Compound  Symmetry  experimental value  Theory  Result
orthorhombic Nb2Ru3Pd3  Pmmm, No. 47  -  DFT (r2SCAN)  E_hull 53 meV per atom; E_coh 5.77 eV/atom; D(E_F) 0.67 per eV per atom; bare electronic specific heat coefficient γ 12.72 mJ/(mol K²); crystallographic density D_x 11.34 g cm⁻³
hexagonal Nb2V3Mn  P63/mmc, No. 194  -  DFT (r2SCAN)  E_hull 16 meV per atom; E_coh 5.11 eV/atom; D(E_F) 0.51 per eV per atom; bare electronic specific heat coefficient γ 7.20 mJ/(mol K²); crystallographic density D_x 7.40 g cm⁻³
monoclinic Pd4Ag3Zn2  C2/m, No. 12  -  DFT (r2SCAN)  E_hull 93 meV per atom; E_coh 3.36 eV/atom; D(E_F) 0.30 per eV per atom; bare electronic specific heat coefficient γ 6.30 mJ/(mol K²); crystallographic density D_x 10.6 g cm⁻³
monoclinic Mg8In2Bi  C2/m, No. 12  -  DFT (r2SCAN)  E_hull 69 meV per atom; E_coh 1.97 eV/atom; D(E_F) 0.42 per eV per atom; bare electronic specific heat coefficient γ 10.8 mJ/(mol K²); crystallographic density D_x 4.12 g cm⁻³; formation energy with SOC -0.078 eV/atom
orthorhombic Ca5In6  Immm, No. 71  -  DFT (r2SCAN)  E_hull 108 meV per atom; E_coh 2.74 eV/atom; D(E_F) 0.42 per eV per atom; bare electronic specific heat coefficient γ 11.0 mJ/(mol K²); crystallographic density D_x 4.68 g cm⁻³
MnPt2Cu5  Pbam  -  DFT (r2SCAN)  E_hull 22 meV per atom; E_coh 4.51 eV/atom; D(E_F) 0.27 per eV per atom; bare electronic specific heat coefficient γ 5.12 mJ/(mol K²); crystallographic density D_x 12.31 g cm⁻³; formation energy with SOC -0.239 eV/atom
orthorhombic BaLa2FeN4  Cmcm, No. 63  -  DFT (r2SCAN)  E_hull 86 meV per atom; E_coh 5.22 eV/atom; D(E_F) 0.08 per eV per atom; bare electronic specific heat coefficient γ 1.52 mJ/(mol K²); crystallographic density D_x 6.17 g cm⁻³
rhombohedral Ba2Mg17  R-3m, No. 166  -  DFT (r2SCAN)  E_hull 0.0 meV per atom; E_coh 1.81 eV/atom; D(E_F) 0.51 per eV per atom; bare electronic specific heat coefficient γ 22.6 mJ/(mol K²); crystallographic density D_x 2.26 g cm⁻³
cubic Zr8C5  P4332, No. 212  -  DFT (r2SCAN)  E_hull 6 meV per atom; E_coh 7.28 eV/atom; D(E_F) 0.40 per eV per atom; bare electronic specific heat coefficient γ 12.2 mJ/(mol K²); crystallographic density D_x 6.24 g cm⁻³
BaPd2InSn  P4/nmm  -  DFT (r2SCAN)  E_hull 31 meV per atom; E_coh 3.88 eV/atom; D(E_F) 0.44 per eV per atom; bare electronic specific heat coefficient γ 5.25 mJ/(mol K²); crystallographic density D_x 7.86 g cm⁻³; formation energy with SOC -0.697 eV/atom
Chevrel-phase KMo6S8  -  -  DFT (r2SCAN)  E_hull 29 meV per atom; E_coh 4.79 eV/atom; D(E_F) 0.52 per eV per atom; bare electronic specific heat coefficient γ 18.6 mJ/(mol K²); crystallographic density D_x 4.89 g cm⁻³
cubic SrAg3Rh4O12  Im-3, No. 204  -  DFT (r2SCAN)  E_hull 19 meV per atom; E_coh 4.26 eV/atom; D(E_F) 0.34 per eV per atom; bare electronic specific heat coefficient γ 15.8 mJ/(mol K²); crystallographic density D_x 7.67 g cm⁻³
cubic CuCr4SnSe8  F-43m, No. 216  -  DFT (r2SCAN)  E_hull 19 meV per atom; E_coh 3.65 eV/atom; D(E_F) 0.28 per eV per atom; bare electronic specific heat coefficient γ 9.2 mJ/(mol K²); crystallographic density D_x 5.54 g cm⁻³; formation energy with SOC -0.696 eV/atom
monoclinic Na2Zn3GeP4  Cm, No. 8  -  DFT (r2SCAN)  E_hull 47 meV per atom; E_coh 2.80 eV/atom; D(E_F) 0.03 per eV per atom; bare electronic specific heat coefficient γ 0.8 mJ/(mol K²); crystallographic density D_x 3.71 g cm⁻³
cubic BaCu13  Fm-3c, No. 226  Sommerfeld coefficient 27 mJ/(mol K²) (from the low-temperature heat capacity, on a single crystal)  DFT (r2SCAN)  E_hull 0.0 meV per atom; E_coh 3.77 eV/atom; D(E_F) 0.33 per eV per atom; bare electronic specific heat coefficient γ 10.8 mJ/(mol K²); crystallographic density D_x 8.19 g cm⁻³
orthorhombic HfGaGe  Cmcm, No. 63  -  DFT (r2SCAN)  E_hull 19 meV per atom; E_coh 4.85 eV/atom; D(E_F) 0.36 per eV per atom; bare electronic specific heat coefficient γ 2.52 mJ/(mol K²); crystallographic density D_x 10.06 g cm⁻³; formation energy with SOC -0.490 eV/atom
Ni4PdCu7  P-1  -  DFT (r2SCAN)  E_hull 64 meV per atom; E_coh 4.13 eV/atom; D(E_F) 0.69 per eV per atom; bare electronic specific heat coefficient γ 19.4 mJ/(mol K²); crystallographic density D_x 9.54 g cm⁻³
YFe  R-3m  -  r²SCAN+rVV10  E_hull 170 meV per atom; E_coh 4.47 eV/atom; D(E_F) 0.86 per eV per atom; bare electronic specific heat coefficient γ 4.06 mJ/(mol K²); crystallographic density D_x 5.22 g cm⁻³
monoclinic La2AlSn  P21/m, No. 11  -  DFT (r2SCAN)  E_hull 36 meV per atom; E_coh 4.40 eV/atom; D(E_F) 0.44 per eV per atom; bare electronic specific heat coefficient γ 4.16 mJ/(mol K²); crystallographic density D_x 5.65 g cm⁻³; formation energy with SOC -0.723 eV/atom
monoclinic InRh3Te5  P2/m, No. 10  -  DFT (r2SCAN)  E_hull 0.0 meV per atom; E_coh 3.82 eV/atom; D(E_F) 0.39 per eV per atom; bare electronic specific heat coefficient γ 8.28 mJ/(mol K²); crystallographic density D_x 8.32 g cm⁻³; formation energy with SOC -0.474 eV/atom
tetragonal Ti2Pt9Sb  P4/mmm, No. 123  -  DFT (r2SCAN)  E_hull 52 meV per atom; E_coh 5.91 eV/atom; D(E_F) 0.59 per eV per atom; bare electronic specific heat coefficient γ 16.8 mJ/(mol K²); crystallographic density D_x 17.48 g cm⁻³; formation energy with SOC -0.632 eV/atom
monoclinic ScHf3Zr6  C2/m, No. 12  -  DFT (r2SCAN)  E_hull 72 meV per atom; E_coh 5.68 eV/atom; D(E_F) 0.91 per eV per atom; bare electronic specific heat coefficient γ 21.5 mJ/(mol K²); crystallographic density D_x 8.12 g cm⁻³; formation energy with SOC 0.044 eV/atom
ScV2Al20  Fd-3m  -  DFT (r2SCAN)  E_hull 17 meV per atom; E_coh 3.89 eV/atom; D(E_F) 0.33 per eV per atom; bare electronic specific heat coefficient γ 17.9 mJ/(mol K²); crystallographic density D_x 3.10 g cm⁻³
tetragonal Ba3Au  P4/mmm, No. 123  -  DFT (r2SCAN)  E_hull 41 meV per atom; E_coh 2.78 eV/atom; D(E_F) 0.73 per eV per atom; bare electronic specific heat coefficient γ 6.88 mJ/(mol K²); crystallographic density D_x 5.34 g cm⁻³; formation energy with SOC -0.393 eV/atom
cubic NbMn4Pt  F-43m, No. 216  -  DFT (r2SCAN)  E_hull 201 meV per atom; E_coh 4.30 eV/atom; D(E_F) 0.84 per eV per atom; bare electronic specific heat coefficient γ 11.94 mJ/(mol K²); crystallographic density D_x 10.1 g cm⁻³; formation energy with SOC -0.130 eV/atom
monoclinic LiMn5I12  C2/m, No. 12  -  r²SCAN+U+rVV10  E_hull 21 meV per atom; D(E_F) 0.44 per eV per atom; bare electronic specific heat coefficient γ 18.5 mJ/(mol K²); crystallographic density D_x 4.98 g cm⁻³; formation energy with SOC -0.825 eV/atom
monoclinic BaGaAl  C2, No. 5  -  DFT (r2SCAN)  E_hull 55 meV per atom; E_coh 3.23 eV/atom; D(E_F) 0.27 per eV per atom; bare electronic specific heat coefficient γ 1.92 mJ/(mol K²); crystallographic density D_x 4.40 g cm⁻³
orthorhombic Sr2Zn2Bi3  Cmcm, No. 63  -  r²SCAN+rVV10  E_hull 88 meV per atom; E_coh 2.67 eV/atom; D(E_F) 0.17 per eV per atom; bare electronic specific heat coefficient γ 2.80 mJ/(mol K²); crystallographic density D_x 7.55 g cm⁻³; formation energy with SOC -0.524 eV/atom
monoclinic CaAg2RhCl8  P2/m, No. 10  -  r²SCAN+rVV10  E_hull 50 meV per atom; E_coh 3.30 eV/atom; D(E_F) 0.34 per eV per atom; bare electronic specific heat coefficient γ 9.6 mJ/(mol K²); crystallographic density D_x 3.80 g cm⁻³
cubic CuZnCr4S8  F-43m, No. 216  -  DFT (r2SCAN)  E_hull 9 meV per atom; E_coh 4.04 eV/atom; D(E_F) 0.43 per eV per atom; bare electronic specific heat coefficient γ 14.1 mJ/(mol K²); crystallographic density D_x 4.03 g cm⁻³
triclinic RhNb3S6  P-1, No. 2  -  DFT (r2SCAN)  E_hull 90 meV per atom; E_coh 5.35 eV/atom; D(E_F) 0.25 per eV per atom; bare electronic specific heat coefficient γ 5.9 mJ/(mol K²); crystallographic density D_x 5.33 g cm⁻³
YSc2IrO8  Cmmm  -  DFT (r2SCAN)  E_hull 111 meV per atom; E_coh 6.06 eV/atom; D(E_F) 0.18 per eV per atom; bare electronic specific heat coefficient γ 5.0 mJ/(mol K²); crystallographic density D_x 5.52 g cm⁻³; formation energy with SOC -2.566 eV/atom